DFT results

Q: What does DFT-r2SCAN give for ZnMn2Ge (I4/mmm)?
A: The largest local moment is 3.51 μ_B, the saturation magnetic polarisation Js is 0.00 T, the absolute spin polarisation at the Fermi level is 0.0 % and the lowest energy among non-FM spin configurations, referenced to FM is -87.4 meV per magnetic atom.

Q: What does r²SCAN+U give for As2O5 (I213)?
A: The density is 2.53 g/cc.
Experimentally, As2O5 (amorphous) has a density of 4.32 g/cm³ (298 K).

Q: What does DFT-PBEsol give for fluorite CaF2 (external pressure of 20 GPa)?
A: The hole effective mass mh* harmonically averaged over directions is 1.649 m_e.

Task: estimate the DFT-r2SCAN result for InNb2C MAX phase.
Answer: mean absorption cross section per unit volume of a small sphere in water at wavelengths from 700 to 1350 nm 6.1 μm² per μm³ and mean absorption cross section per unit volume of a small sphere in water at wavelengths from 400 to 700 nm 10.2 μm² per μm³

Task: estimate the r²SCAN with independent particles and HSE06's gap result for NbSCl (R3m) (gap: HSE06, wavelength: 589, thickness: 500).
Answer: variation of the optical absorption onset with polarisation 0.00 eV, linear absorption coefficient at a wavelength of 589 nm 23.26 per μm, theoretical maximum solar cell efficiency for a film 500 nm thick 27.4 % and high-frequency dielectric constant ε∞ in the independent-particle approximation 10.21

Task: estimate the DFT-PBE result for B1 NaBr.
Answer: V/N 27 Å^3/atom
Experiment gives it a volume of 26.64 Å³/atom (diffraction).

Task: estimate the PET-MAD-S 1.6+D3(BJ) (machine-learned potential) result for ZnTe (under biaxial strain of -2.4% in the (001) plane).
Answer: E_strained − E_unstrained 6.658 meV per atom and avg. in-plane stress (+ = tension) -1.598 GPa

Task: estimate the r²SCAN+U result for Li4CoPtO6 (C2).
Answer: density 6.08 g/cc and decomposition energy ΔEd (compound minus competing phases) 3 meV per atom

Q: What does DFT-r2SCAN give for NiMgY (Cmcm)?
A: The solar-weighted absorptance of a planar surface is 35 %, the plasmonic quality factor −ε1/ε2 at 633 nm is 0.50, the reflectance R at λ = 633 nm is 65 %, the daylight transmittance at a film thickness of 10 nm is 25 %, the polarization-dependent reflectance difference (633 nm) is 2 points and the average interband ε2 from 800 to 2500 nm is 35.5.

Q: What does DFT-r2SCAN give for BaSi2O5 (Pmn21)?
A: The density is 3.74 g/cc, the decomposition energy ΔEd (compound minus competing phases) is -6 meV per atom and the cohesive energy Ec is 6.37 eV atom⁻¹.
Experiment gives BaSi2O5 (phase not stated) a density of 3.7 g/cm³ (orthorhombic).

Task: estimate the DFT-PBEsol result for body-centered cubic V (under biaxial strain of +1.5% in the (110) plane).
Answer: density 6.479 g/cc, mean nearest-neighbour (NN) spacing 2.539 angstrom, shortest V–neighbor distance in the first coordination shell 2.539 angstrom, distance from V to its farthest first-shell neighbor 2.600 angstrom and out-of-plane strain normal to (110) -2.090 %
Experiment gives unstrained V (bcc, Im-3m) a density of 6.12 g/cm³ (293 K).

Q: What does DFT-HSE06 give for Zr3GeO8 (P-43m)?
A: The theoretical bandgap is 5.7 eV.

Task: estimate the DFT-PBE result for Al3PN2 (I-4m2).
Answer: V/N 13 Å^3/atom

Task: estimate the DFT-r2SCAN result for Na2KBrF2 (P4/mmm).
Answer: density 2.79 g/cc and cohesive energy Ec 3.61 eV atom⁻¹

Task: estimate the TPSS result for B2 AgMg.
Answer: theoretical bandgap 0.0 eV
As measured, it has a band gap of 0 eV (metallic, no gap).

Task: estimate the HSE06+D3 result for KH (Pm-3m).
Answer: theoretical bandgap 3.3 eV